We ran r2SCAN+U on triclinic V$_4$In$_3$NiO$_{16}$ (space group P-1) and found that its formation energy is -2.08 eV/atom. When Cu3AsSe4 (space group Pm) is calculated with PBEsol, the formation energy is -0.07 eV/atom. As measured, Cu3AsSe4 (I-42m) has a formation enthalpy of -146.3 kJ/mol (powder, 298 K, EMF). When Gd3Au7Sn3 (space group P63/m) is calculated with r2SCAN, the formation energy is -0.68 eV/atom. We ran r2SCAN+U on orthorhombic TiScMnO$_5$ (space group Cmc2$_1$) and found that its formation energy is -3.06 eV/atom. We ran r2SCAN+rVV10 on CsHgAuS2 (space group Cmme) and found that its formation energy is -0.65 eV/atom. When cubic Rh$_4$LuYb (space group F-43m) is calculated with r2SCAN, the formation energy is -0.72 eV/atom. When tetragonal V$_2$HfN (space group P4/nmm) is calculated with LDA (remark: doubtful: it includes the strain energy of another functional's geometry), the formation energy is -1.06 eV/atom. We ran r2SCAN on tetragonal Y$_4$CaSe$_5$ (space group I4/m) and found that its formation energy is -2.06 eV/atom. When Nb3Mo3SnGe (space group R3) is calculated with PET-OMAD-S (machine-learned potential), the formation energy is -0.20 eV/atom. We ran r2SCAN on LaYMgO4 (space group P-3m1) and found that its formation energy is -3.44 eV/atom. We ran r2SCAN on orthorhombic Nb$_3$InO$_6$ (space group Cmcm) and found that its formation energy is -2.31 eV/atom. We ran r2SCAN+rVV10 on monoclinic W$_2$Te$_3$Se (space group Pm) and found that its formation energy is -0.22 eV/atom. When Ta2CoRh (space group P4/mmm) is calculated with r2SCAN, the formation energy is -0.30 eV/atom. When monoclinic Bi$_3$Ba$_2$Au$_8$As (space group Pm) is calculated with r2SCAN (remark: doubtful: it includes the strain energy of another functional's geometry), the formation energy is -0.29 eV/atom. When monoclinic HgAg$_2$GeTe$_2$Se$_2$ (space group C2) is calculated with r2SCAN+rVV10, the formation energy is -0.15 eV/atom. We ran r2SCAN on Pd2Cu2Ag7 (space group C2/m) and found that its formation energy is 0.04 eV/atom. When monoclinic SnCs$_2$S$_2$ (space group P2$_1$/c) is calculated with r2SCAN+rVV10, the formation energy is -1.11 eV/atom. When monoclinic YAgRb$_2$Cl$_6$ (space group P2$_1$/c) is calculated with r2SCAN+rVV10, the formation energy is -2.19 eV/atom. When monoclinic Ir$_2$Th$_3$Ge$_4$ (space group C2/m) is calculated with r2SCAN, the formation energy is -0.94 eV/atom. We ran AM05 on Pd7AuAl8 (space group Cm) (remark: doubtful: it includes the strain energy of another functional's geometry) and found that its formation energy is -0.67 eV/atom. We ran HSE06 on triclinic Sr$_2$Se$_3$ (space group P-1) and found that its formation energy is -1.70 eV/atom. We ran MACE-MPA-0 (machine-learned potential) on antiperovskite SnSr$_3$O (space group Pm-3m) and found that its formation energy is -1.57 eV/atom. We ran r2SCAN on orthorhombic GaCu$_2$Ca (space group Pna2$_1$) and found that its formation energy is -0.30 eV/atom. When cubic Fe$_7$Ge (space group Fm-3m) is calculated with SCAN+rVV10 (remark: doubtful: it includes the strain energy of another functional's geometry), the formation energy is -0.03 eV/atom.